Computed values

LiHg$_2$GaSe$_4$ (space group I-4) by r²SCAN+rVV10 -> heat of formation -0.63 eV atom⁻¹
double perovskite Cs$_2$NaYBr$_6$ by r²SCAN -> average volume per atom 36.4 Å^3/atom; vs observed: volume = 36.12 Å³/atom (diffraction)
TlAg$_4$Te$_3$ (space group P4/mmm) by GGA-PBEsol -> wavenumber of the lowest optical phonon at the Γ point 30 1/cm, maximum zone-center phonon frequency without the nonanalytic correction 143 1/cm, Tl vibrational wavenumber (in phase with its own images) 29 1/cm
Li4Al3H12(BH4) (space group I-4) by r²SCAN -> magnetic moment per atom 0.00 μ_B/atom
hcp osmium, at 6 gigapascals by r²SCAN -> ρλ perpendicular to the c-axis 6.438 10⁻¹⁶ Ω m², ρλ along the c-axis 4.303 10⁻¹⁶ Ω m²
RuOCl$_2$F (space group P4$_2$/mnm) by r²SCAN -> heat of formation -1.07 eV atom⁻¹
bcc tantalum by SCAN -> theoretical band gap E$_g$ 0.00 eV; vs observed: band gap = 0 eV (a metal, no gap)
kotulskite (palladium monotelluride) (space group P6$_3$/mmc), (0001) in-plane biaxial strain of -0.75% by GGA-PBEsol -> room-temperature resistivity 22.1 μΩ-cm; vs observed: unstrained PdTe (NiAs-type hexagonal, P63/mmc): resistivity = 61.7 μΩ cm (single crystal, 300 K, four-probe resistivity)
CsK2P (space group Fm-3m) by r²SCAN+rVV10 -> density ρ 3.09 g/cc, crystal binding energy relative to isolated atoms 1.90 eV atom⁻¹
ZrSn$_2$S$_4$Se$_2$ (space group P3m1) by HSE06@PBE -> theoretical maximum bandgap in the neighbourhood of the Fermi energy 1.342 eV, theoretical E$_{gap}$ (HOMO-LUMO) 1.342 eV
half-Heusler LiCdN by GGA-PBEsol -> frequency of the lowest Γ-point optical mode (negative values denote imaginary frequencies) 299.2 1/cm
NaTi$_2$Cl$_6$ (space group R3) by r²SCAN+U+rVV10 (remark: the magnetic order is undecided) -> largest atom-resolved magnetic moment 1.24 μB, magnetic polarization J 0.17 T, energy of the lowest non-ferromagnetic order relative to the ferromagnetic state -0.2 meV per magnetic atom